{"compound": "Fe7Ga12", "space_group": "P-1", "method": "r2SCAN", "resistivity times mean free path along worst axis [×10⁻¹⁶ Ω m²]": 21.7, "spin polarisation of current [%]": 68}
{"compound": "amorphous W45B32Ta23", "method": "r2SCAN", "remark": "a learned potential made the glass", "harmonic heat capacity (100 K) [J/(g K)]": 0.0980, "harmonic heat capacity (150 K) [J/(g K)]": 0.125, "harmonic heat capacity (200 K) [J/(g K)]": 0.142, "harmonic heat capacity (250 K) [J/(g K)]": 0.155, "harmonic heat capacity (300 K) [J/(g K)]": 0.164, "harmonic heat capacity (400 K) [J/(g K)]": 0.175}
{"compound": "SrCoS2O8", "space_group": "C2/m", "system": "in the BaCoS2O8 lattice", "method": "PBEsol", "lowest optical phonon at the zone centre (negative if imaginary) [cm⁻¹]": -42.39}
{"compound": "Ca2Fe7O11(001) surface", "space_group": "C2/m", "system": "outermost layer CaO, subsurface O and Fe, from the bulk band edges", "method": "HSE06", "surface ionization energy [eV]": 2.51}
{"compound": "IrCu2Al4", "space_group": "Cmmm", "method": "LDA", "volume [Å³/atom]": 14.0}
{"compound": "LuTe (lutetium monotelluride)", "space_group": "P-6m2", "method": "HISS", "calculated band gap [eV]": 0.00}
{"compound": "Ba2Pd9Sb3", "space_group": "C2/c", "method": "PBEsol", "density [g/cm³]": 9.72, "energy above competing phases [meV/atom]": 18, "states at Fermi level [per eV per atom]": 0.52}
{"compound": "scheelite-type KTcO4", "space_group": "I41/a", "system": "-1.6% biaxial strain in the (001) plane", "method": "PBEsol", "volume [Å³/atom]": 16.5, "experiment": "unstrained KTcO4 (I41/a): volume 16.99 Å³/atom (diffraction)"}
{"compound": "Fr2KCeF6", "space_group": "Fm-3m", "method": "r2SCAN+U", "magnetisation [T]": 0.051}
{"compound": "ZnCrF5", "space_group": "P21/c", "method": "r2SCAN+U", "magnetic moment [μB/atom]": 0.43}
{"compound": "C12H12CuN2O7S", "space_group": "P-1", "method": "r2SCAN+rVV10", "volume [Å³/atom]": 9.4}
{"compound": "KLiZnO2", "space_group": "C2/m", "system": "temp. 300 K", "method": "r2SCAN", "frequency below which heat is carried (50%) [cm-1]": 74, "frequency below which heat is carried (90%) [cm-1]": 166}
{"compound": "InAl2B2As5", "space_group": "Imm2", "method": "PET-MAD-S 1.6 (machine-learned potential)", "formation energy [eV/atom]": -0.18}
{"compound": "SiC (silicon carbide)", "space_group": "P3m1", "system": "+3% [11-20] uniaxial strain", "method": "HISS", "calculated band gap [eV]": 2.82, "experiment": "unstrained SiC (4H, P63mc): band gap 3.25 eV (298 K)"}
{"compound": "HfTiN2S", "space_group": "I4mm", "method": "PET-OMAD-S (machine-learned potential)", "lowest optical phonon at the zone centre (negative if imaginary) [cm⁻¹]": 58.89}
{"compound": "Li2AgBiBr6", "space_group": "C2", "method": "r2SCAN+rVV10", "band centre from the valence band top (filled shells, Br 4p) [eV]": -2.09}